r²SCAN+rVV10 run on ordered AlSb0.5As0.5 (#122) finished: V/N = 25.8 Å³/atom
r²SCAN run on (011)-oriented CaBiVO5 surface (#61), outermost layer O, subsurface CaV, from the bulk band edges finished: surface electron affinity χ = 2.71 eV
r²SCAN+SOC run on Ca6TiO8 (#225), conduction electrons finished: thermoelectric power (TEP) at 300 K with doping of 1e+18 per cubic centimetre = -679 μV/K, thermoelectric power (TEP) at 300 K with doping of 1e+19 per cubic centimetre = -481 μV/K, thermoelectric power (TEP) at 300 K with doping of 1e+20 per cubic centimetre = -288 μV/K, thermoelectric power (TEP) at 300 K with doping of 1e+21 per cubic centimetre = -122 μV/K
r²SCAN shifted to the HSE06 gap run on CaLaGa3O7 (#4) finished: direct absorption edge (α = 1 μm⁻¹) = 5.05 eV, theoretical onset–gap separation (E_onset − E_gap) = 0.04 eV, direct absorption edge (α = 10 μm⁻¹) = 5.90 eV, direct-transition absorption coefficient α(589 nm) = 0.00 per μm, η_max of an ideal 0.5 μm thick solar cell (direct transitions only) = 0.0 %
r²SCAN run on a-Fe0.44Co0.36B0.2 (remark: a learned potential made the glass) finished: harmonic specific heat at 100 K = 0.231 J/g·K, harmonic specific heat at 150 K = 0.329 J/g·K, harmonic specific heat at 200 K = 0.387 J/g·K, harmonic specific heat at 250 K = 0.423 J/g·K, harmonic specific heat at 300 K = 0.448 J/g·K, harmonic specific heat at 400 K = 0.476 J/g·K
r²SCAN+SOC run on Ba3GeO4 (#31), conduction electrons finished: maximum PF/τ at 300 K = 9.8 ×10¹⁰ W/(m K² s), maximum PF/τ at 600 K = 24 ×10¹⁰ W/(m K² s), maximum PF/τ at 900 K = 32 ×10¹⁰ W/(m K² s)
r²SCAN+rVV10 with HSE06 band edges run on TiS3 (titanium trisulphide) (#11), As_S, 2e (0.03, 0.25, 0.82), under optimal growth conditions for forming this defect (remark: further charges may be stable) finished: formation energy (EF = Eg/2) = 1.79 eV
r²SCAN+rVV10 run on ordered W0.5Mo0.5S2 (#187), for T = 600 K finished: median heat-carrier MFP = 120 nm, median group speed of heat-conducting phonon modes = 3.2 km s⁻¹, median τph (heat carriers) = 27 ps
r²SCAN run on Sc4BS3 (#65) finished: imaginary part of the interband dielectric function at 3 eV = 5.4, imaginary part of the interband dielectric function at 5 eV = 5.8
r²SCAN run on YIr6Ge3Si (#187) finished: imaginary part of the interband dielectric function at 0.5 eV = 44, imaginary part of the interband dielectric function at 0.75 eV = 30, imaginary part of the interband dielectric function at 1 eV = 25, imaginary part of the interband dielectric function at 1.25 eV = 24, imaginary part of the interband dielectric function at 1.5 eV = 21, imaginary part of the interband dielectric function at 2 eV = 20
r²SCAN+rVV10 with HSE06 band edges run on MgCd4S5 (R3m), N on S's site, site 3a at 0 0 0.35 (remark: further charges may be stable) finished: no. of unpaired e⁻ (charge +2) = 1, no. of unpaired e⁻ (charge 0) = 1, no. of unpaired e⁻ (charge -1) = 0.00
r²SCAN+rVV10 run on ThSi2 (thorium disilicide) (#191) finished: ΔEf = -0.65 eV atom⁻¹; vs experiment: formation enthalpy = -174.1 kJ/mol (hexagonal, 298 K)
PBEsol run on Zr5Cr (#123) finished: bulk elastic modulus = 104 GPa
r²SCAN run on L12 Ni3Cu finished: imaginary part of the interband dielectric function at 0.5 eV = 65, imaginary part of the interband dielectric function at 0.75 eV = 56, imaginary part of the interband dielectric function at 1 eV = 35, imaginary part of the interband dielectric function at 1.25 eV = 26, imaginary part of the interband dielectric function at 1.5 eV = 21, imaginary part of the interband dielectric function at 2 eV = 15
r²SCAN run on ordered CuIn0.5Al0.5Se2 (#121) finished: minimum aluminum–selenium bond distance d_min = 2.41 Å, minimum copper–selenium bond distance d_min = 2.42 Å, minimum indium–selenium bond distance d_min = 2.62 Å
r²SCAN run on Tm3Au3Sb4 (#220) (remark: 4f levels left out) finished: hydrostatic pressure coefficient of the energy gap = -3.8 meV/GPa, theoretical volumetric deformation potential of the energy gap = 0.35 eV, theoretical dE_g^dir/d ln V = -1.16 eV, K = 90.4 GPa
r²SCAN run on LaCo2GeP (I4mm) finished: PDOS(EF) of lanthanum 5d orbitals per eV per atom of La = 0.57, PDOS(EF) of lanthanum 4f orbitals per eV per atom of La = 0.082, PDOS(EF) of cobalt 3d orbitals per eV per atom of Co = 0.63, PDOS(EF) of germanium 4s orbitals per eV per atom of Ge = 0.031, PDOS(EF) of germanium 4p orbitals per eV per atom of Ge = 0.27, PDOS(EF) of phosphorus 3p orbitals per eV per atom of P = 0.15
r²SCAN run on La2MgCu2 (#127) finished: highest phonon energy ħω_max = 23 meV
r²SCAN run on Ti4GeC2Bi (#187) finished: electric field gradient (EFG) Vzz at germanium nuclei = -21.5 ×10²¹ V/m², EFG asymmetry parameter η at the Ge site = 0.00, absolute value of the nuclear quadrupole coupling constant of germanium = 102 MHz, highest Ge NQR frequency = 17.0 MHz, electric field gradient (EFG) Vzz at carbon nuclei = 0.22 ×10²¹ V/m², EFG asymmetry parameter η at the C site = 0.00
r²SCAN run on Sr5Al2Bi (I4/mcm) finished: ωp = 1.62 eV, vF,rms = 3.03 ×10⁵ m/s, resistivity–mean free path product (ρλ) = 64.4 ×10⁻¹⁶ Ω m², lowest Drude plasma frequency = 1.43 eV, maximum plasma energy ħω_p = 1.70 eV, product of resistivity and electron mean free path along the most favourable axis = 57.3 ×10⁻¹⁶ Ω m²
r²SCAN run on Sc5ZrIn4 (Pmmm) finished: ΔEf = -0.42 eV atom⁻¹
HSE06 run on C12H36Cl2MoP4 (#121) finished: theoretical minimum direct band gap = 2.53 eV
r²SCAN run on Ti0.75V0.25O2 (#61), randomly mixed alloy finished: ΔH_mix = 9.7 meV atom⁻¹, interaction parameter Ω = 0.156 eV per shared site, net spin moment ms = 0.08 μB/atom, theoretical density = 4.21 g/cm^3, unit-cell volume increase over the Vegard value = 0.2 %
HSE06 run on NF3 (I-43m) finished: theoretical minimum direct band gap = 8.72 eV
r²SCAN+rVV10 with HSE06 band edges run on AgAuTeSe3 (#11), I_Se, Wyckoff position 4f (0.06, 0.01, 0.29), growth conditions most favorable for the defect (remark: further charges may be stable) finished: formation energy (EF = Eg/2) = 1.53 eV
HSE06+BSE run on Na2SrPbBr6 (#146) finished: Eb^exc of the direct-exciton ground state = 0.882 eV, first bright exciton energy EX = 4.011 eV, refractive index at λ = 589 nm from the Bethe–Salpeter equation = 2.118
r²SCAN+U run on LiCeIn2Cl6 (C2/m) finished: absolute value of the nuclear quadrupole coupling constant of indium = 27.3 MHz, highest In NQR frequency = 4.36 MHz
r²SCAN run on Ti3AgZn4 (#47) finished: DOS(EF) = 0.57 per eV per atom
r²SCAN run on L12 FePd3 (#221), for T = 300 K finished: median heat-carrier MFP = 7.4 nm, median group speed of heat-conducting phonon modes = 2.4 km s⁻¹, median τph (heat carriers) = 2.9 ps
PET-OMAD-S (machine-learned potential) run on Mn2B (I4/mcm), at 6 GPa finished: V/N = 8.3 Å³/atom; vs experiment: Mn2B (I4/mcm) at ambient pressure: volume = 9.29 Å³/atom (diffraction)
r²SCAN+D3(BJ) run on NaCaClBr2 (Cmcm), (100) surface, 6.2 Å film finished: surface electron affinity χ = 1.55 eV
HSE06 run on (110)-oriented NbCuAl surface (#107), 8.1 Å thick film finished: work function φ = 4.31 eV